Simulation summary

## MoSi (Pm-3m)
PBEsol+DMFT results
electronic specific heat coefficient C_el/T: 8.108 mJ/(mol K²)

## TiVN (#129)
PBEsol+DMFT results
electronic specific heat coefficient C_el/T: 5.025 mJ/(mol K²)

## YRu2AlSi (#107)
PBEsol+DMFT results
electronic specific heat coefficient C_el/T: 2.655 mJ/(mol K²)

## TiCoGe (#62)
PBEsol+DMFT results
electronic specific heat coefficient C_el/T: 7.299 mJ/(mol K²)

## Y2NiGa (#123)
PBEsol+DMFT results
electronic specific heat coefficient C_el/T: 6.880 mJ/(mol K²)

## Fe5SbAs3 (Imm2), +2.25% shear strain between [001] and [100]
PBEsol+DMFT results
electronic specific heat coefficient C_el/T: 93.15 mJ/(mol K²)

## SnNi3 (#139)
PBEsol+DMFT results
electronic specific heat coefficient C_el/T: 11.044 mJ/(mol K²)
measured: SnNi3 (P63/mmc): Sommerfeld coefficient 9 mJ/(mol K²) (from the heat capacity, on a polycrystal)

## Hf2VZn (#123)
PBEsol+DMFT results
electronic specific heat coefficient C_el/T: 24.116 mJ/(mol K²)

## V2Fe3Pt3 (#21)
PBEsol+DMFT results
electronic specific heat coefficient C_el/T: 75.096 mJ/(mol K²)

## CoNi (#51), under 20 GPa pressure
PBEsol+DMFT results
electronic specific heat coefficient C_el/T: 36.10 mJ/(mol K²)

## MoRh5 (#65)
PBEsol+DMFT results
electronic specific heat coefficient C_el/T: 13.398 mJ/(mol K²)

## MoWPt4Si6 (#6)
PBEsol+DMFT results
electronic specific heat coefficient C_el/T: 5.56 mJ/(mol K²)

## Co3PdNi (#63), (010) surface, t_film = 11.2 Å
PBEsol+DMFT results
electronic specific heat coefficient C_el/T: 83.00 mJ/(mol K²)

## CrIr3 (#221), +3% uniaxial deformation along [111]
PBEsol+DMFT results
electronic specific heat coefficient C_el/T: 19.784 mJ/(mol K²)

## Mg2Sc2Nb (#139)
PBEsol+DMFT results
electronic specific heat coefficient C_el/T: 13.155 mJ/(mol K²)

## CoSi2 (cobalt disilicide) (#140), under 4.5 GPa pressure
PBEsol+DMFT results
electronic specific heat coefficient C_el/T: 2.760 mJ/(mol K²)
measured: CoSi2 (Fm-3m) at ambient pressure: Sommerfeld coefficient 3.69 mJ/(mol K²) (low-temperature specific heat)